crystal, symmetry, theory, result, observed
InAlPSb, #17, r2SCAN meta-GGA, lowest zone-center optical phonon frequency (negative if imaginary) 53.34 cm⁻¹; orientation-averaged linear thermal expansion coefficient α_L(300 K) 4.528 ×10⁻⁶ K⁻¹; macroscopic Grüneisen parameter at 300 K 0.606; heat capacity at constant pressure (300 K) 90.96 J/(mol K); entropy (298.15 K) 129.20 J/(mol K), -
NaInO2, R-3m, PET-OMAD-S (machine-learned potential), lowest zone-center optical phonon frequency (negative if imaginary) 142.8 cm⁻¹; orientation-averaged linear thermal expansion coefficient α_L(300 K) 13.86 ×10⁻⁶ K⁻¹; in-plane (⊥ c) coefficient of linear thermal expansion at 300 K 14.80 ×10⁻⁶ K⁻¹; α_c at 300 K 11.98 ×10⁻⁶ K⁻¹; macroscopic Grüneisen parameter at 300 K 1.327; heat capacity at constant pressure (300 K) 85.68 J/(mol K), -
RuPdSi, F-43m, r2SCAN meta-GGA, lowest zone-center optical phonon frequency (negative if imaginary) 224.0 cm⁻¹; orientation-averaged linear thermal expansion coefficient α_L(300 K) 6.828 ×10⁻⁶ K⁻¹; macroscopic Grüneisen parameter at 300 K 1.696; heat capacity at constant pressure (300 K) 68.76 J/(mol K); entropy (298.15 K) 81.57 J/(mol K), -
CaSn, #63, PET-OMAD-S (machine-learned potential), lowest zone-center optical phonon frequency (negative if imaginary) 57.86 cm⁻¹; orientation-averaged linear thermal expansion coefficient α_L(300 K) 17.69 ×10⁻⁶ K⁻¹; macroscopic Grüneisen parameter at 300 K 1.488; heat capacity at constant pressure (300 K) 49.46 J/(mol K); entropy (298.15 K) 82.02 J/(mol K), standard entropy = 70.7 J/(mol K) (298 K)
CuHg2GaS4, #82, r2SCAN meta-GGA, lowest zone-center optical phonon frequency (negative if imaginary) 34.83 cm⁻¹; orientation-averaged linear thermal expansion coefficient α_L(300 K) 7.053 ×10⁻⁶ K⁻¹; macroscopic Grüneisen parameter at 300 K 0.851; heat capacity at constant pressure (300 K) 185.04 J/(mol K); entropy (298.15 K) 293.20 J/(mol K), -
ordered GaAs0.5Sb0.5, #166, DFT (PBEsol), lowest zone-center optical phonon frequency (negative if imaginary) 77.16 cm⁻¹; orientation-averaged linear thermal expansion coefficient α_L(300 K) 20.03 ×10⁻⁶ K⁻¹; macroscopic Grüneisen parameter at 300 K 2.193; heat capacity at constant pressure (300 K) 51.26 J/(mol K); entropy (298.15 K) 88.94 J/(mol K), -
ordered Ge0.75Sn0.25O2, #10, r2SCAN meta-GGA, lowest zone-center optical phonon frequency (negative if imaginary) 142.1 cm⁻¹; orientation-averaged linear thermal expansion coefficient α_L(300 K) 4.441 ×10⁻⁶ K⁻¹; macroscopic Grüneisen parameter at 300 K 1.096; heat capacity at constant pressure (300 K) 52.32 J/(mol K); entropy (298.15 K) 44.49 J/(mol K), -
magnesium germanide (Mg2Ge), #129, DFT (PBEsol), lowest zone-center optical phonon frequency (negative if imaginary) 102.6 cm⁻¹; orientation-averaged linear thermal expansion coefficient α_L(300 K) 22.38 ×10⁻⁶ K⁻¹; in-plane (⊥ c) coefficient of linear thermal expansion at 300 K 26.94 ×10⁻⁶ K⁻¹; α_c at 300 K 13.26 ×10⁻⁶ K⁻¹; macroscopic Grüneisen parameter at 300 K 1.811; heat capacity at constant pressure (300 K) 73.29 J/(mol K), "Mg2Ge (Fm-3m): linear thermal expansion coefficient = 15 10⁻⁶/K (300 K), linear thermal expansion coefficient = 15 10⁻⁶/K (300 K, quoted from Chung et al.), Grüneisen parameter = 1.46 (polycrystal, 295 K, macroscopic value from thermal expansion and calorimetry), heat capacity = 16.62 cal/(mol K) (298 K)"
Mo6PtRh, #200, PET-OMAD-S (machine-learned potential), lowest zone-center optical phonon frequency (negative if imaginary) 95.41 cm⁻¹; orientation-averaged linear thermal expansion coefficient α_L(300 K) 7.584 ×10⁻⁶ K⁻¹; macroscopic Grüneisen parameter at 300 K 2.309; heat capacity at constant pressure (300 K) 192.32 J/(mol K); entropy (298.15 K) 272.16 J/(mol K), -
PtCuAl2, #225, r2SCAN meta-GGA, lowest zone-center optical phonon frequency (negative if imaginary) 107.4 cm⁻¹; orientation-averaged linear thermal expansion coefficient α_L(300 K) 13.51 ×10⁻⁶ K⁻¹; macroscopic Grüneisen parameter at 300 K 2.506; heat capacity at constant pressure (300 K) 94.92 J/(mol K); entropy (298.15 K) 131.96 J/(mol K), -
VFe2Ga, #225, DFT (PBEsol), lowest zone-center optical phonon frequency (negative if imaginary) 217.2 cm⁻¹; orientation-averaged linear thermal expansion coefficient α_L(300 K) 8.151 ×10⁻⁶ K⁻¹; macroscopic Grüneisen parameter at 300 K 1.828; heat capacity at constant pressure (300 K) 91.08 J/(mol K); entropy (298.15 K) 96.76 J/(mol K), -
MgPd2Ga, #225, PET-OMAD-S (machine-learned potential), lowest zone-center optical phonon frequency (negative if imaginary) 116.4 cm⁻¹; orientation-averaged linear thermal expansion coefficient α_L(300 K) 17.44 ×10⁻⁶ K⁻¹; macroscopic Grüneisen parameter at 300 K 2.499; heat capacity at constant pressure (300 K) 97.88 J/(mol K); entropy (298.15 K) 144.60 J/(mol K), -